{"compound": "MnO₂", "space_group": "Pa3̄", "method": "harmonic phonons (r²SCAN+U, with PBEsol+U's Born charges)", "ratio of the lowest phonon gap's upper edge to its lower (1 if there is no gap) by r2SCAN+U": 1.11, "zero-point energy by r2SCAN+U [meV per atom]": 81.0, "vibrational entropy at 298 K by r2SCAN+U [J/(mol K)]": 39.0, "harmonic heat capacity at 298 K by r2SCAN+U [J/(mol K)]": 51.9, "experimental value": "MnO2 (P42/mnm): standard entropy = 52.74 J/(mol K) (298.15 K, adiabatic calorimetry); MnO2 (β, P42/mnm): heat capacity = 54 J/(mol K) (298 K)"}
{"compound": "Li₄O₅W", "space_group": "P1̄", "method": "r²SCAN+U, harmonic", "ratio of the lowest phonon gap's upper edge to its lower (1 if there is no gap) by r2SCAN+U": 1, "zero-point energy by r2SCAN+U [meV per atom]": 72.6, "vibrational entropy at 298 K by r2SCAN+U [J/(mol K)]": 163}
{"compound": "Fe₅O₈", "space_group": "P4₃2₁2", "system": "element: Fe", "method": "r²SCAN+U, harmonic", "ratio of the lowest phonon gap's upper edge to its lower (1 if there is no gap) by r2SCAN+U": 1.05, "zero-point energy by r2SCAN+U [meV per atom]": 67.3, "vibrational entropy at 298 K by r2SCAN+U [J/(mol K)]": 234, "mean frequency of Fe's vibrations by r2SCAN+U [cm⁻¹]": 260, "mean force constant of Fe by r2SCAN+U [N/m]": 286, "root-mean-square displacement of Fe along one axis at 0 K by r2SCAN+U [Å]": 0.0393}
{"compound": "Ni16Si7PoO32", "space_group": "P-43m", "method": "harmonic phonons (r²SCAN+U, with PBEsol+U's Born charges)", "ratio of the lowest phonon gap's upper edge to its lower (1 if there is no gap) by r2SCAN+U": 1.15, "zero-point energy by r2SCAN+U [meV per atom]": 78.2, "vibrational entropy at 298 K by r2SCAN+U [J/(mol K)]": 874, "harmonic heat capacity at 298 K by r2SCAN+U [J/(mol K)]": 991}